Simulation summary

Tl₂SrPuCl₈ (No. 2) by r²SCAN+U => magnetization M 0.3 Bohr magnetons per atom
Ti₂Fe₂Ir₂GaGe (No. 115) by r²SCAN => average volume per atom 14 A^3/atom
Y2Pt6Al (C2/m) by r²SCAN => second-order elastic constant C44 28.9 GPa, second-order elastic constant C55 46.3 GPa, second-order elastic constant C66 87.7 GPa, second-order elastic constant C15 8.1 GPa, second-order elastic constant C25 -3.2 GPa, second-order elastic constant C35 12.7 GPa
Cs₃MoF₈ (No. 121) by r²SCAN+U => dNN(Mo–F) 1.99 Å, dNN(Cs–F) 2.93 Å
Cu₆SnWSe₈ (No. 216) by r²SCAN => second-order elastic constant C11 73.2 GPa, second-order elastic constant C12 42.9 GPa, second-order elastic constant C44 28.6 GPa
Sr₃Lu electrode on a-SiO₂ by r²SCAN with HSE06 band edges (remark: a learned potential made the glass; doubtful) => φBp 6.275 eV
nickelous sulfate (No. 63) by vdW-DF2 => calculated band-gap energy 1.4 eV
Tl₅GaCl₈ (No. 216) by r²SCAN+rVV10 => electron occupation of the 6s subshell per thallium atom 1.9, band center ε_6s − E_VBM of occupied Tl states -3.06 eV, electron occupation of the 6p subshell per thallium atom 0.8, electron occupation of the 4s subshell per gallium atom 0.8, band center ε_4s − E_VBM of occupied Ga states -8.89 eV, electron occupation of the 4p subshell per gallium atom 1.5
Hf₂ON₂ (No. 1), aluminum atom occupying a hafnium lattice site (Al_Hf), Wyckoff position 1a at (0.3, 0.04, 0.75), chemical potentials most favourable to the defect by r²SCAN with HSE06 band edges (remark: further charges may be stable) => formation energy (EF = Eg/2) 2.25 eV
RuOF3 (P212121) by r²SCAN => E above hull 0.0 meV per atom, crystal binding energy relative to isolated atoms 4.06 eV atom⁻¹, theoretical density 4.80 g/cc
rhombohedral Ga₂O₃(0001)/Al(111) by r²SCAN+rVV10 (remark: this method missed its lab check) => film's through-thickness static dielectric constant κ 17.8
SrMg₂Au₄ (No. 139) by r²SCAN => L* value 85, CIE 1976 a* coordinate -3, colour coordinate b* 2, colour coordinate C* (CIELAB) 3
Sr₂Cu₄BiAs₃ (No. 115) by r²SCAN => mean ε2 over 800–2500 nm (interband only, no Drude term) 16
Sr₂ScNbO₆ (No. 12) by BEEF-vdW => average volume per atom 14 A^3/atom
RaCeAs₂ (No. 166) by r²SCAN+rVV10 shifted to the HSE06 gap => ordinary refractive index at 589 nm 3.05, refractive index for 589 nm light polarised parallel to the c-axis 3.26
ScZr₂N₃ (No. 71) by r²SCAN => calculated band-gap energy 0.0 eV
CaAgIrF6 (P-31c) by r²SCAN => E above hull 74 meV per atom, crystal binding energy relative to isolated atoms 4.25 eV atom⁻¹, theoretical density 5.55 g/cc, spin-orbit-corrected formation energy per atom -2.330 eV atom⁻¹
CrTaO4 (P2/c) by r²SCAN+U => magnitude of the spin contribution to the chromium magnetic moment in the presence of SOC 2.44 Bohr magnetons
monoclinic dilithium carbonate, electron transport by r²SCAN with spin–orbit coupling => thermoelectric power (TEP) at 600 K with doping of 1e+18 per cubic centimetre -697 uV/K, thermoelectric power (TEP) at 600 K with doping of 1e+19 per cubic centimetre -499 uV/K, thermoelectric power (TEP) at 600 K with doping of 1e+20 per cubic centimetre -302 uV/K, thermoelectric power (TEP) at 600 K with doping of 1e+21 per cubic centimetre -119 uV/K
Cs2Cr3Se4 (Cm) by r²SCAN => energy gain of the most stable spin configuration, collinear or otherwise, over ferromagnetic alignment 111 meV per magnetic atom
Mg₂Pd₃Si₂ (No. 160) by r²SCAN => incompressibility 121 GPa
TaIrAl (P-62m) by GGA-PBEsol => incompressibility 235 GPa
K₂NaI₃ (No. 71) by GGA-PBEsol => formation energy per atom -1.5 eV atom⁻¹
Rb₂AgSb (No. 63), absolute temperature 300 K by r²SCAN+rVV10 => 100 × F_cubic/F_harmonic at classical thermal displacements 26, 100 × τ_4ph⁻¹/τ_total⁻¹ for heat-carrying modes 21, tunnelling contribution as a percentage of thermal conductivity 13
Ca₂ZnIn₅ (No. 139) by r²SCAN => incompressibility 44 GPa
Cu₃V₄O₁₂ (No. 204) by PBEsol+DMFT at 600 K => minimum of the magnetic-ion character at the VBM and at the CBM (DMFT, 0 if gapless or if the gap is set by a wide band) 0.00 %
Ca2MgZn4Ga3 (P-4m2) by r²SCAN => incompressibility 60 GPa
Ta₃S₂ (No. 39) by r²SCAN+rVV10 => average volume per atom 18 A^3/atom; vs experiment: volume = 18.05 Å³/atom (diffraction)
CoTi2Se4 (C2/m) by r²SCAN => second-order elastic constant C11 121 GPa, second-order elastic constant C12 38.7 GPa, second-order elastic constant C13 41.2 GPa, second-order elastic constant C22 143 GPa, second-order elastic constant C23 44.0 GPa, second-order elastic constant C33 129 GPa
ScIn₇ (No. 225) by r²SCAN => reflectance at a wavelength of 450 nm 79 %, reflectance at a wavelength of 550 nm 78 %, reflectance at a wavelength of 633 nm 80 %, reflectance at a wavelength of 650 nm 80 %
Y₂CF₂ (No. 164), hole transport by r²SCAN with spin–orbit coupling (remark: The undoped crystal's own electrons and holes change the coefficient by 10 μV/K or more up to 10¹⁸ per cm³ at 900 K, and the second set's often at heavier doping and lower temperature too. Those values hang on the gap, and on giving electrons and holes the same relaxation time. r2SCAN usually makes a gap too narrow. HSE06 gives these bands a gap of 1.94 eV) => thermoelectric power (TEP) at 600 K with doping of 1e+18 per cubic centimetre 826 uV/K, thermoelectric power (TEP) at 600 K with doping of 1e+19 per cubic centimetre 628 uV/K, thermoelectric power (TEP) at 600 K with doping of 1e+20 per cubic centimetre 430 uV/K, thermoelectric power (TEP) at 600 K with doping of 1e+21 per cubic centimetre 237 uV/K
MnZrSe₄ (No. 12) by r²SCAN+rVV10 => average net Bader charge per Mn atom 1.16 e, average net Bader charge per Zr atom 2.02 e, average net Bader charge per Se atom -0.79 e